CdSnTeO6 in P312; an optimally tuned hybrid with spin-orbit coupling; theoretical band-gap energy: 3.97 eV
monoclinic MgCr2O7 in C2; DFT (PBE); theoretical band-gap energy: 2.55 eV
Cu2InGaO4 in C2/m, -2% uniaxial strain along [001]; r2SCANh+D4; theoretical band-gap energy: 1.64 eV
zinc-blende CdS, under an applied pressure of 4 GPa; GW (G₀W₀@PBE); theoretical band-gap energy: 2.08 eV [expt.: CdS (F-43m) at ambient pressure: band gap = 2.5 eV]
orthorhombic K2NiSe2 in Immm; hybrid DFT (HSE06); theoretical band-gap energy: 1.98 eV
Nb in Im-3m, at 15 GPa; RPBE; theoretical band-gap energy: 0.00 eV [expt.: Nb (Im-3m) at ambient pressure: band gap = 0 eV (a metal, no gap)]
orthorhombic LuSn2 in Cmcm; r2SCAN+rVV10; theoretical band-gap energy: 0.00 eV
hexagonal Si3P4 in P6_3/m; revPBE+D3(BJ) (remark: doubtful: the gap is so narrow that the bands may be crossed or inverted); theoretical band-gap energy: 0.06 eV